Computed values

## Ca2SeF2 (space group I4/mmm)
r2SCAN shifted to the HSE06 gap results
refractive index perpendicular to the c axis at 589 nm: 2.12
c-axis refractive index at 589 nm: 1.95

## cubic C(110)/SrNb$_2$O$_6$(010)
r2SCAN+rVV10 with HSE06 band edges results
valence band discontinuity ΔE$_v$ (positive if higher in C): 2.11 eV
conduction band discontinuity ΔE$_c$ (positive if higher in C): 2.90 eV

## TaNiTe$_2$ (space group Pmna)
r2SCAN+rVV10 results
cell volume per atom: 22.6 Å^3/atom

## Tl$_5$TaS$_4$Cl$_2$ (space group Amm2)
r2SCAN+rVV10 results
effective mass of holes in the a direction: 0.52 m_0
m$_h$* along b: 0.57 m_0
m$_h$* (∥ c): 0.69 m_0

## Ru$_3$Co$_2$ (space group I4/mmm), +2.4% uniaxial deformation along [001]
LDA results
strain-induced change in total energy: 6.499 meV atom⁻¹
uniaxial stress (tension positive): 7.377 GPa

## CsKBeBr$_4$ (space group P2$_1$/m)
r2SCAN+rVV10 results
energy separation ΔE to the next valence band: 0.00 eV

## Sr$_2$MgGa$_3$Al$_4$ (space group P-4m2)
r2SCAN results
unsigned quadrupole coupling constant (QCC) of Mg: 8.13 MHz
highest ν$_{NQR}$(Mg): 2.44 MHz

## Sr$_2$Pd$_3$AuSn$_4$ (space group P-4m2)
r2SCAN results
mass density: 8.19 g/cc

## Ca$_2$IrAl$_3$ (space group P6$_3$/mmc)
r2SCAN results
imaginary part of the interband dielectric function at 0.5 eV: 46
imaginary part of the interband dielectric function at 0.75 eV: 24
imaginary part of the interband dielectric function at 1 eV: 20
imaginary part of the interband dielectric function at 1.25 eV: 21
imaginary part of the interband dielectric function at 1.5 eV: 20
imaginary part of the interband dielectric function at 2 eV: 21

## Ba3Hf2O7 (space group I4/mmm), holes
r2SCAN + SOC results
thermoelectric power at 300 K and a carrier density of 1e+18 cm⁻³: 734 uV/K
thermoelectric power at 300 K and a carrier density of 1e+19 cm⁻³: 536 uV/K
thermoelectric power at 300 K and a carrier density of 1e+20 cm⁻³: 340 uV/K
thermoelectric power at 300 K and a carrier density of 1e+21 cm⁻³: 160 uV/K

## amorphous Sb32Ga28Te40
r2SCAN results
remark: a learned potential made the glass
ε$_s$: 29.265

## Ag3SiP7 (space group P21/m), holes
r2SCAN + SOC results
remark: The undoped crystal's own electrons and holes change the coefficient by 10 μV/K or more up to 10¹⁸ per cm³ at 600 K and up to 10¹⁹ at 900 K, and the second set's often at heavier doping and lower temperature too. Those values hang on the gap, and on giving electrons and holes the same relaxation time. r2SCAN usually makes a gap too narrow. HSE06 gives these bands a gap of 0.96 eV
thermoelectric power at 600 K and a carrier density of 1e+18 cm⁻³: 493 uV/K
thermoelectric power at 600 K and a carrier density of 1e+19 cm⁻³: 398 uV/K
thermoelectric power at 600 K and a carrier density of 1e+20 cm⁻³: 210 uV/K
thermoelectric power at 600 K and a carrier density of 1e+21 cm⁻³: 75 uV/K

## Ru$_3$PtGa$_4$ (space group R-3m)
rMS-RPBEl results
density of states N(E) averaged over approximately E$_F$ ± 0.2 eV: 0.286 states/eV per atom

## silicon ditelluride (space group I-42d), 600 K
r2SCAN+rVV10 results
cubic-to-harmonic force ratio in percent at classical thermal displacements: 24
four-phonon percentage of the total scattering rate of heat-carrying phonons: 16
off-diagonal contribution to lattice thermal conductivity in percent: 5

## Sn$_6$SiO$_8$ (space group F-43m)
r2SCAN + SOC results
intrinsic electrical conductivity divided by the relaxation time at 900 K: 0.00043 ×10¹⁸ per Ω m s

## Hf3VFe8 (space group R3m)
r2SCAN results
PDOS(E$_F$) of hafnium 5d orbitals per eV per atom of Hf: 0.53
PDOS(E$_F$) of vanadium 3d orbitals per eV per atom of V: 1.20
PDOS(E$_F$) of iron 3d orbitals per eV per atom of Fe: 0.52

## Cu$_2$ZrTeS$_2$ (space group C2/m), positive charge carriers (holes)
HSE06 + SOC results
thermoelectric power at 300 K and a carrier density of 1e+18 cm⁻³: 425 uV/K
thermoelectric power at 300 K and a carrier density of 1e+19 cm⁻³: 232 uV/K
thermoelectric power at 300 K and a carrier density of 1e+20 cm⁻³: 65 uV/K

## MnScInAlO$_6$ (space group P31m)
r2SCAN results
mass density: 5.16 g/cc
crystal binding energy relative to isolated atoms: 5.79 eV atom⁻¹

## Zn$_2$AsN$_3$ (space group Cmc2$_1$)
r2SCAN+D3(BJ) results
remark: doubtful: it includes the strain energy of another functional's geometry
E$_f$: -0.13 eV atom⁻¹

## Cu2HgSnSeS3 (space group Cm), valence-band holes
r2SCAN + SOC results
remark: The undoped crystal's own electrons and holes change the coefficient by 10 μV/K or more up to 10¹⁹ per cm³ at 300 K, up to 10²⁰ at 600 K and up to 10²⁰ at 900 K, and the second set's often at heavier doping and lower temperature too. Those values, of which some even have their sign reversed, hang on the gap, and on giving electrons and holes the same relaxation time. r2SCAN usually makes a gap too narrow. HSE06 gives these bands a gap of 0.62 eV
thermoelectric power at 600 K and a carrier density of 1e+18 cm⁻³: -45 uV/K
thermoelectric power at 600 K and a carrier density of 1e+19 cm⁻³: 12 uV/K
thermoelectric power at 600 K and a carrier density of 1e+20 cm⁻³: 238 uV/K
thermoelectric power at 600 K and a carrier density of 1e+21 cm⁻³: 124 uV/K

## SrCaZn (space group P4/mmm)
r2SCAN results
R at λ = 450 nm: 56 %
R at λ = 550 nm: 73 %
R at λ = 633 nm: 73 %
R at λ = 650 nm: 72 %

## Al2SeS (space group P3m1)
r2SCAN+D3(BJ) results
lowest zone-center optical phonon frequency (negative if imaginary): 23.17 1/cm

## Ca$_3$AuAl$_3$ (space group C2/m)
r2SCAN results
ε$_1$ at 633 nm: -7.4
optical dielectric constant (imaginary part, 633 nm): 14

## C$_7$H$_6$BrN$_3$O$_4$S$_2$ (space group P1)
rVV10 results
remark: doubtful: the cell isn't fully relaxed
electron effective mass m*: 3.87 m_0

## AgCu$_2$PS$_4$ (space group Pmn2$_1$), Nd-for-Ag substitution, under the most favorable growth conditions for the defect
r2SCAN with HSE06 band edges results
remark: further charges may be stable
E$_f$(q = +2, E$_F$ = E$_{VBM}$): 0.71 eV
E$_f$(q = +1, E$_F$ = E$_{VBM}$): 1.88 eV
E$_f$(q = 0, E$_F$ = E$_{VBM}$): 3.04 eV

## TaWO$_4$ (space group Cm), two-dimensional (2D) nanosheet, 2 layers thick
rVV10 results
density of states N(E) averaged over approximately E$_F$ ± 0.2 eV: 0.375 states/eV per atom

## Ni2MnIn (space group Fm-3m)
vdW-DF3-opt2 results
net spin moment: 1.03 μ_B/atom
expt.: saturation moment per atom = 1.11 μB (L21, spontaneous magnetisation at 4.2 or 5 K)

## BaSn$_2$ (space group P-3m1), temperature: 300
Boltzmann equation in PET-OMat, on a structure that the potential relaxed and DFT didn't results
mean relative phonon linewidth at 300 K (BTE, machine-learning potential): 1.86 %
relative coherence contribution to the lattice thermal conductivity at 300 K (BTE, machine-learned potential): 2.80 %
fractional four-phonon scattering rate Γ$_4$/Γ$_{tot}$ of heat-carrying phonons at 300 K from the Boltzmann transport equation (BTE) using an ML interatomic potential: 9.8 %
Λ at κ$_{cum}$/κ$_L$ = 0.5 (MLP-based phonon BTE, 300 K): 14.8 nm

## RbMnNpO$_6$ (space group P312)
r2SCAN results
separation of the two highest valence bands in the VBM spin channel: 0.03 eV

## a-(SnO$_2$)$_{0.81}$(In$_2$O$_3$)$_{0.19}$
r2SCAN+rVV10 results
remark: a learned potential made the glass
Cahill minimum lattice thermal conductivity at 300 K: 0.93 W/(m K)
high-temperature limit of the Cahill-Pohl minimum thermal conductivity: 1.0 W/(m K)
longitudinal speed of sound: 5.04 km/s
shear sound velocity: 2.57 km/s

## Ba4Ir (space group Fdd2)
r2SCAN results
number of electrons in occupied 5p states per Ba atom: 6.0
centre of gravity of the occupied Ba 5p states with respect to the Fermi energy: -14.24 eV
number of electrons in occupied 5d states per Ir atom: 8.8
centre of gravity of the occupied Ir 5d states with respect to the Fermi energy: -1.95 eV

## tin monosulfide (space group P4/nmm), starting from the P4/nmm structure
LDA results
cell volume per atom: 23.8 Å^3/atom
expt.: SnS (Pnma): volume = 24.54 Å³/atom (diffraction)